With r²SCAN+rVV10 shifted to the HSE06 gap, we obtain for Cs2Li2USe4 (space group C2/m, no. 12) a principal index of refraction at λ = 589 nm with vibration direction 4° from c of 2.11, a n (λ = 589 nm, E nearly ⊥ bc) of 2.22 and a refractive index along the b axis at 589 nm of 2.23. Calculations on LaPtP (space group P-6m2, no. 187) with r²SCAN yield a density of states at the Fermi energy including spin-orbit interaction of 0.39 per eV per atom and a spin-orbit-corrected cohesive energy E_coh of 5.66 eV per atom. With r²SCAN, we obtain for the (010) surface of Pr2Ir3Al9 (space group Cmcm) a surface formation energy of 1.66 J/m2. With r²SCAN, we obtain for SrLa2Pd4Ge4 (space group Immm) a Pd–Ge nearest-neighbor distance of 2.49 Å, a nearest-neighbour spacing d(Ge–Ge) of 2.51 Å, a La–Ge nearest-neighbor distance of 3.28 Å and a Sr–Pd nearest-neighbor distance of 3.30 Å. With HSE, we obtain for Mg(BF4)F (space group C2/c) a computed smallest direct band-gap energy Eg,dir of 10.05 eV. With r²SCAN, we obtain for CsSb(AsO4)2 (space group P-3, no. 147) an electron eff. mass (ab plane) of 0.56 mₑ and an electron effective mass along [001] of 1.2 mₑ. With r²SCAN, we obtain for LiCeSi2 (space group Pnma) a mean Bader basin volume V_Bader of Li of 3.6 Å3, a mean Bader basin volume V_Bader of Ce of 22.5 Å3 and a mean Bader basin volume V_Bader of Si of 27.1 Å3. With r²SCAN+rVV10, we obtain for substitutional Ag on the Si site in wadsleyite (Mg2SiO4) (space group Imma, no. 74) (1 in 8) a M_tot per cell of 3 μB and a maximum local spin moment of 0.731 μB. With r²SCAN, we obtain for In3Ga9Al2 (space group Immm, no. 71) a V/N of 19.7 Å³/atom. With r²SCAN0, we obtain for Ba6BiB3S12 (space group P21/c) a V/N of 25.9 Å³/atom. As measured, Ba6BiB3S12 (P21/c) has a volume of 25.68 Å³/atom (293 K, diffraction). With r²SCAN+D3(BJ), we obtain for C6H10F6N2Si (space group P2/c, no. 13) (at 8 GPa) an effective mass of electrons of 1.50 mₑ. With r²SCAN, we obtain for YMnPt6 (space group P4/mmm, no. 123) a μ_0M_s of 0.43 T and an electron spin polarisation at εF of 7 %.